DFT results

With r²SCAN+rVV10, we obtain for NaCuTe in No. 11 a density of 5.36 g/cm³ and a cohesive energy of 3.16 eV/atom.

With GGA-PBE, we obtain for LuScAl2O6 in No. 123 (under 2.5 GPa) a lattice constant a of 5.156 Å, a lattice constant c of 3.647 Å, a density of 6.334 g/cm³, a mean distance to the nearest neighbour of 1.974 Å and a mean distance from the Sc site to its 12 nearest neighbours of 2.577 Å.

Calculations on Nb5Pd4P4 in No. 87 with r²SCAN+rVV10 yield a volume of 14.9 Å³/atom. In experiments on it, the volume is 14.86 Å³/atom (295 K, diffraction).

Calculations on BaNbTe3 in P63/mmc with r2SCAN meta-GGA yield a share of sunlight that a flat surface absorbs of 61 %, a plasmonic quality −ε1/ε2 at 633 nm of 0.00, a reflectance at 633 nm of 37 % and a transmittance of daylight through a film 10 nm thick of 56 %.

With PBEsol+DMFT at 600 K, paramagnetic, we obtain for hollandite KCr4O8 (double counting: following, kelvin: 600) a paramagnet's gap by DMFT of 0.0 eV, a paramagnet's largest lasting local moment along one axis by DMFT of 2.2 μB and a largest instantaneous local moment along one axis by DMFT of 2.52 μB.

Calculations on CuSi3P4 in No. 25 with r2SCAN meta-GGA yield a volume of 17.9 Å³/atom.

With HSE06 hybrid DFT, we obtain for BaAlGeH in P3m1 a calculated band gap of 1.21 eV.

Calculations on Au2Pb in Fd-3m with r2SCAN meta-GGA yield a volume of 21.7 Å³/atom. Measurements on it find a volume of 20.75 Å³/atom (diffraction).

With GGA-PBEsol, we obtain for MoCo in P-6m2 a volume of 12.8 Å³/atom.

Calculations on SiC in No. 156 with GGA-PBEsol (remark: without LO-TO splitting) yield a highest zone-center phonon of 915 cm-1. As measured, SiC (3C (zinc blende), F-43m) has a highest zone-centre phonon of 797.5 cm⁻¹ (292 K, FTIR reflectance).

Calculations on RbLaSe2 in No. 166 with GGA-PBE yield a calculated band gap of 2.32 eV.

Calculations on a sheet of GeSb2Te4 with GGA-PBE (remark: doubtful) yield an electron affinity of 3.90 eV.

With GGA-PBEsol, we obtain for KS3Br in R3m a formation energy of -0.35 eV/atom.

With r²SCAN+D4, we obtain for Hg(SCN)Cl in No. 62 a magnetic moment of 0.00 μB/atom.

With GW (G0W0@PBE), we obtain for rock salt BaSe (under 6 GPa) a calculated smallest direct gap of 2.890 eV. In experiments on BaSe (NaCl structure, Fm-3m) at ambient pressure, the smallest direct gap is 3.66 eV (2 K, at X).

Calculations on SrLuCuSe3 in Cmcm with HSE06 hybrid DFT yield a calculated least direct gap of 2.22 eV, a density of 6.50 g/cm³ and an energy above competing phases of -42 meV/atom.